First-principles data

compound & symmetry & system & experiment & functional & remark & result \\
\hline
Cs₃Rb₂OsO₆ & C2/m, no. 12 & - & - & r2SCAN meta-GGA & - & site-resolved magnetic moment (Os) 0.41 μB \\
Pt₂IrO₆ & C2/m, no. 12 & - & - & r²SCAN+rVV10 & - & electron effective mass m* 3.20 m₀ \\
SrMnPuO6 & P-31c & - & - & r²SCAN+U & - & Sr-site V_zz -4.53 ×10²¹ V/m²; EFG asymmetry parameter η at the Sr site 0.33; magnitude of C_Q(Sr) 33.4 MHz; maximum strontium nuclear quadrupole resonance (NQR) frequency 5.52 MHz; Mn-site V_zz -1.18 ×10²¹ V/m²; EFG asymmetry parameter η at the Mn site 0.58 \\
Fe3Ni3Zn2C2 & Fmmm & - & - & HSE06 hybrid DFT & - & mean atomic volume 11.1 Å³ per atom \\
Ba₂MoO₅ & I4mm, no. 107 & - & - & r2SCAN meta-GGA & - & magnitude of C_Q(Mo) 9.06 MHz; maximum molybdenum nuclear quadrupole resonance (NQR) frequency 2.72 MHz \\
Sc11Mg9Ni4 & Cmmm & - & - & r2SCAN meta-GGA & - & net magnetic moment μ 0.00 μB per atom \\
amorphous silicon calcium oxynitride (Ca/(Si+Ca) = 0.38, N/(N+O) = 0.18) & - & - & - & r²SCAN+rVV10 & a learned potential made the glass; this method failed its lab check; its conductivities tend to be low & 600 K thermal conductivity by the Allen-Feldman (AF) method 1.06 W m-1 K-1 \\
LaY₂ScS₄ & P2/m, no. 10 & - & - & r2SCAN meta-GGA & - & La-site V_zz -2.41 ×10²¹ V/m²; EFG asymmetry parameter η at the La site 0.56; magnitude of C_Q(La) 12.0 MHz; maximum lanthanum nuclear quadrupole resonance (NQR) frequency 2.49 MHz; Sc-site V_zz -0.26 ×10²¹ V/m²; EFG asymmetry parameter η at the Sc site 0.37 \\
Ni₂CuAs₃ & P6₃/mcm, no. 193 & - & - & DFT (PBEsol) & - & mass density 7.79 g/cm3; energy relative to competing phases 54 meV atom⁻¹; DOS(E_F) 0.40 per eV per atom \\
Mg₃In₂Ga & Cmmm, no. 65 & - & - & r2SCAN meta-GGA & - & absorptive part of the interband relative permittivity at 0.5 eV 19; absorptive part of the interband relative permittivity at 0.75 eV 13; absorptive part of the interband relative permittivity at 1 eV 26; absorptive part of the interband relative permittivity at 1.25 eV 27; absorptive part of the interband relative permittivity at 1.5 eV 13; absorptive part of the interband relative permittivity at 2 eV 33 \\
Bi12SnO20 & I23 & - & - & r2SCAN meta-GGA & - & max. longitudinal piezo coefficient e 1.12 C/m2; piezoelectric coefficient d_33 maximized over crystal orientation 21.3 pC/N; maximum shear piezoelectric coefficient d 37.0 pC/N; magnitude of d_h 0.0 pC/N; largest longitudinal open-circuit electric field per unit uniaxial stress 55.5 mV m/N; largest squared thickness coupling factor 3.6 % \\
Ta2GaN & P63/mmc & - & - & r2SCAN meta-GGA & metallic, and in good metals electrons carry most of the heat & bulk/shear modulus ratio 2.12; speed of longitudinal sound waves 5.30 km/s; shear-wave speed c_s 2.85 km/s; mean acoustic wave velocity 3.18 km/s; Debye characteristic temperature 397 K; theoretical minimum κ_L 1.1 W m-1 K-1 \\
Sr₂CoMoO₆ & C2/m, no. 12 & - & - & HSE06 hybrid DFT & - & maximum absolute local magnetic moment on Co (atomic-sphere integration) 2.63 μB \\
InGa₃BP₅ & R3m, no. 160 & - & - & r2SCAN meta-GGA & - & lattice parameter a 3.798 Å; cell length c 47.04 Å \\
Zr₂CoNi₉ & P4/mmm, no. 123 & - & - & r2SCAN meta-GGA & - & plasma frequency 2.49 eV; √⟨v_F²⟩ 1.94 ×10⁵ m/s; ρ_0λ product 22.1 ×10⁻¹⁶ Ω m²; plasma frequency along the direction where it is lowest 2.12 eV; plasma frequency along the direction where it is highest 2.65 eV; product of resistivity and electron mean free path along the most favourable axis 18.5 ×10⁻¹⁶ Ω m² \\
Rb₂ZnGeTe₄ & I-42m, no. 121 & - & - & rSCAN & - & electron effective mass m* 0.37 m₀ \\
ThMn12-type DyTiFe₁₁ & Imm2, no. 44 & - & - & r2SCAN meta-GGA & - & shear modulus 71 GPa; Young's modulus E 181 GPa \\
AlB2-type NbB2 & P6/mmm & In substituting for Nb, 1 in 8 & - & BLYP & doubtful: it includes the strain energy of another functional's geometry & substitution energy 5.57 eV \\
zinc-blende indium phosphide & - & - & highest zone-centre phonon = 306.9 cm⁻¹ (zinc blende (B3), confocal micro-Raman) & vdW-DF3-opt2 & without LO-TO splitting & top zone-centre optical mode 291 cm-1 \\
CoNiGa₈ & I4/mmm, no. 139 & - & - & r2SCAN meta-GGA & - & mean atomic volume 16.9 Å³ per atom \\
Mg₅Au₃In & P6₃/mcm, no. 193 & - & - & r2SCAN meta-GGA & - & plasma frequency 5.63 eV; √⟨v_F²⟩ 9.30 ×10⁵ m/s; ρ_0λ product 15.5 ×10⁻¹⁶ Ω m²; plasma frequency along the direction where it is lowest 5.44 eV; plasma frequency along the direction where it is highest 5.73 eV; product of resistivity and electron mean free path along the most favourable axis 15.2 ×10⁻¹⁶ Ω m² \\
Ir₂Cu₃ & R-3m, no. 166 & - & - & DFT (PBEsol) & - & minimum optical phonon frequency ω_min at the Γ point (imaginary modes negative) 69.45 cm-1 \\
Ba₃As₂O₈(01-12) (R-3m) on top of ZnSe(110) (F-43m) & - & - & - & r²SCAN+rVV10 & - & W_sep 0.84 J/m2; shortest distance across the interface 2.03 Å; interface dipole Δ -2.13 eV \\
Cd₂ZnS₃ & P6₃mc, no. 186 & - & - & DFT (PBEsol) & without LO-TO splitting & top zone-centre optical mode 330 cm-1 \\
Na₂Ba₂UO₂S₄ & P-1, no. 2 & vacant Na site (VNa) & - & r²SCAN with HSE06 band edges & further charges may be stable & zero-phonon line energy E_ZPL for capture of an electron by the defect with charge 0 1.92 eV; reorganization energy for electron capture by the q = 0 defect 0.66 eV; average vibrational quantum for electron capture by a centre of charge 0 28 meV; lower bound on the Huang–Rhys factor S for electron capture in charge state 0 23.1; classical NMP barrier (e⁻ capture, initial charge state 0) 0.61 eV; peak emission energy E_em for electron capture at charge 0 (if radiative) 1.26 eV \\
SnAs₂O₄ & P2₁/c, no. 14 & - & - & HSE06 hybrid DFT & - & calculated bandgap 3.46 eV \\
Cs₂PbCe₂Se₆ & C2/m, no. 12 & - & - & r²SCAN + spin-orbit coupling & - & r2SCAN E_g w/ SOC 0.85 eV \\
Pt₂Sb & Aea2, no. 41 & - & - & r2SCAN meta-GGA & - & hyperbolic bandwidth 0.00 eV; average interband ε₂ between 800 and 2500 nm 45 \\
ZrTa₂C₃ & C2/c, no. 15 & neutral vacant Ta site (VTa) (site 1 of 2), relative to the pure elements, supercell of 36 atoms & - & r2SCAN meta-GGA & - & defect formation enthalpy ΔH_f 5.10 eV \\
TaWIr₁₀ & C2/m, no. 12 & - & - & DFT (PBEsol) & - & minimum optical phonon frequency ω_min at the Γ point (imaginary modes negative) 95.31 cm-1 \\
Cd5Hg2S6Se & Imm2 & +2% uniaxial strain along [100], other dimensions held & - & PET-OMat-S (machine-learned potential) & - & minimum optical phonon frequency ω_min at the Γ point (imaginary modes negative) 24.08 cm-1 \\
Na3LiSr2O4 & Cm & -2% biaxial strain in the (100) plane & - & DFT (PBEsol) & - & static relative permittivity 11.5 \\